First-principles data

At the HSE06 level, AgCuLa2As2O2 in P-4m2, No. 115 shows a calculated band gap Eg of 0.00 eV.

According to r2SCAN, Al in dilute solid solution in TiS (titanium monosulfide) in P-6m2, No. 187 (remark: it replaces Ti) has a solution energy E_sol at solute saturation of 1.72 eV and a volume change ΔV of 1.4 Å³ per solute atom.

At the r2SCAN level, MoLa6O12 in R-3, No. 148 shows an energy above hull (E_hull) of 8 meV/atom, an atomisation energy per atom of 6.77 eV/atom and a D_calc of 6.13 g/cm³.

At the r2SCAN level, NaBiF6 in R-3 shows a stabilization energy due to electron self-trapping of 0.96 eV, an electron polaron level below the CBM of 2.29 eV and an electron self-trapping energy at a metal or metalloid site of 0.96 eV.

According to r2SCAN, Y6C3S in P21/m has a formation energy of -0.78 eV/atom.

According to r2SCAN, the (011) Nb3AgO8 surface in Ibam, No. 72 (top layer O, then O) has a surface relaxation Δz of the outer O atoms (relative to the slab center, outward positive) of 0.20 Å.

According to r2SCAN+rVV10, Bi3Ca5 in P63/mcm, No. 193 has a ρλ figure of merit along the worst transport axis of 474 ×10⁻¹⁶ Ω m² and a transport spin polarisation of 7 %.

At the r2SCAN level, Ru3Sc3BP2 in P-62m, No. 189 shows an interband imaginary permittivity ε″ at 0.5 eV of 13, an interband imaginary permittivity ε″ at 0.75 eV of 13, an interband imaginary permittivity ε″ at 1 eV of 28, an interband imaginary permittivity ε″ at 1.25 eV of 21, an interband imaginary permittivity ε″ at 1.5 eV of 19 and an interband imaginary permittivity ε″ at 2 eV of 28.

According to r2SCAN and r2SCAN+rVV10, MgSr2SbAs in Cmc21, No. 36 has a highest linear electro-optical (Pockels) coefficient of 1.64 pm/V, a largest product of the cubed refractive index and the Pockels coefficient of 37.8 pm/V and a highest n³r normalized by the relative permittivity in the field direction of 2.71 pm/V.

According to r2SCAN+SOC, p-type conduction in Ag2S (silver sulfide) in P212121, No. 19 (remark: The undoped crystal's own electrons and holes change the coefficient by 10 μV/K or more up to 10²⁰ per cm³ at 300 K, up to 10²⁰ at 600 K and up to 10²⁰ at 900 K, and the second set's often at heavier doping and lower temperature too. Those values, of which some even have their sign reversed, hang on the overlap, and on giving electrons and holes the same relaxation time. r2SCAN can close a real gap. HSE06 gives these bands a gap of 0.11 eV) has a thermoelectric power at 900 K and a carrier density of 1e+18 cm⁻³ of -52 μV K⁻¹, a thermoelectric power at 900 K and a carrier density of 1e+19 cm⁻³ of -46 μV K⁻¹, a thermoelectric power at 900 K and a carrier density of 1e+20 cm⁻³ of 27 μV K⁻¹ and a thermoelectric power at 900 K and a carrier density of 1e+21 cm⁻³ of 126 μV K⁻¹.

According to r2SCAN, Au6Pd5Zr in Cmmm, No. 65 has a density of states at the Fermi energy of 0.41 per eV per atom.

At the HSE06+SOC level, Ag2As3 in C2/m, No. 12 shows a S_undoped(600 K) with DOS scattering of -573 μV K⁻¹ and a S_undoped(900 K) with DOS scattering of -395 μV K⁻¹.

According to DD-RSH-CAM with spin-orbit coupling, CdAg2SiTeSe3 in Cm, No. 8 has a calculated band gap Eg of 1.47 eV.

According to r2SCAN, ScCoGa2 in Cmcm has an absorption cross section per unit volume of a small sphere in water from 400 to 700 nm of 16 μm²/μm³ and an absorption cross section per unit volume of a small sphere in water from 700 to 1350 nm of 6.3 μm²/μm³.

At the r2SCAN+rVV10 level, NpAgRbSe3 in Cmcm, No. 63 shows a principal EFG component Vzz at the Rb site of 1.64 ×10²¹ V/m², a (Vxx − Vyy)/Vzz at the Rb site of 0.08, a magnitude of CQ(Rb) of 5.28 MHz, a frequency of the uppermost Rb NQR line of 2.64 MHz, a principal EFG component Vzz at the Ag site of -2.90 ×10²¹ V/m² and a (Vxx − Vyy)/Vzz at the Ag site of 0.34.

According to r2SCAN+U, CrP4O11 in P-1, No. 2 has an energy above hull (E_hull) of 67 meV/atom and a D_calc of 2.78 g/cm³.

According to r2SCAN, the (11-2) Zr2HfCa3N6 surface in C2/m, No. 12 (top layer 3 N, then Ca3HfZr2, from the bulk band edges) has a CBM depth below vacuum of 2.65 eV.

At the r2SCAN+rVV10 level, C40H20F10O6 in P-1, No. 2 shows a formation energy of -0.32 eV/atom.

At the r2SCAN level, TiZrCS in P63mc, No. 186 shows a mean energy of the filled sulfur 3p states measured from the Fermi level of -5.10 eV.

According to HSE06+SOC, mobile electrons in TeSe2O6 in P21/c, No. 14 has a thermoelectric power at 900 K and a carrier density of 1e+18 cm⁻³ of -637 μV K⁻¹, a thermoelectric power at 900 K and a carrier density of 1e+19 cm⁻³ of -440 μV K⁻¹, a thermoelectric power at 900 K and a carrier density of 1e+20 cm⁻³ of -258 μV K⁻¹ and a thermoelectric power at 900 K and a carrier density of 1e+21 cm⁻³ of -120 μV K⁻¹.

At the r2SCAN level, CoNi2Ga6 in P-3m1 shows an average Bader volume of Co of 14.2 Å^3, an average Bader volume of Ni of 14.4 Å^3 and an average Bader volume of Ga of 15.0 Å^3.

At the r2SCAN with HSE06 band edges level, a native N interstitial (N(i)) in Al7GaN8 in Cm, No. 8 shows an E_ZPL (hole capture, initial charge -1) of 2.74 eV, a lattice relaxation energy for hole capture by the -1 charge state of 0.99 eV, a mean phonon energy Eph for capture of a hole by the -1 charge state of 84 meV, a lower limit of the Huang-Rhys parameter for hole capture at q = -1 of 11.8, a classical energy barrier for hole capture by multiphonon emission at charge -1 of 0.78 eV and a peak emission energy Eem for hole capture at charge -1 (if radiative) of 1.75 eV.

At the r2SCAN level, Pa2GeS in R-3m shows a formation energy of -1.16 eV/atom.

According to r2SCAN, Sn5Ru3Sc2 in I-43m, No. 217 has a formation energy of -0.41 eV/atom.

At the r2SCAN level, Zn4FeSc5 in P4/mmm, No. 123 shows a D_calc of 4.97 g/cm³.

According to r2SCAN, Al2GaCo3 in P4/mmm, No. 123 has a bulk modulus B of 176 GPa.

According to r2SCAN, a neutral missing Rh atom (VRh) in Al16Rh7Hf6 in Fm-3m, No. 225 (Wyckoff position 4a at (0, 0, 0), Rh-rich limit) has a formation energy without structural relaxation of 3.02 eV and a variation of the total magnetic moment of 0.0 Bohr magnetons.

At the rVV10 level, a 2D form of SnH2F2 in P21, No. 4 (2-layer) shows a CBM depth below vacuum of 2.14 eV.

At the r2SCAN with HSE06 band edges level, a F dopant on a Te site (FTe) in cubic ruthenium ditelluride (Δμ at the growth limit of lowest defect ΔHf) shows an E_f(q = +1, EF = E_VBM) of 1.30 eV, an E_f(q = 0, EF = E_VBM) of 2.04 eV and an E_f(q = -1, EF = E_VBM) of 3.44 eV.

At the r2SCAN level, H3O5LiS in Pna21, No. 33 shows a spontaneous electric polarisation (Ps) of 12.8 μC/cm2, an upper limit of the energy barrier to polarisation reversal of 39.0 meV/atom, an upper bound on the polar well depth of 28.1 meV/atom, an ideal polarisation reversal field (upper limit) of 168 MV/cm and an energy of the nonpolar reference structure relative to the polar phase of 28.1 meV/atom.

According to HSE06, scheelite-type sodium bismuth tungstate in I-4, No. 82 (remark: without LO-TO splitting) has a highest Γ-point phonon frequency of 942 cm-1. Experimentally, NaBiW2O8 (alloy, I41/a) has a highest zone-centre phonon of 910 cm⁻¹ (Raman).

At the r2SCAN+SOC level, electrons in Rb3NaBe2F8 in P-3m1 shows a peak relaxation-time-normalized power factor at room temperature of 3.0 ×10¹⁰ W/(m K² s), a peak relaxation-time-normalized power factor at 600 K of 8.5 ×10¹⁰ W/(m K² s) and a peak relaxation-time-normalized power factor at 900 K of 16 ×10¹⁰ W/(m K² s).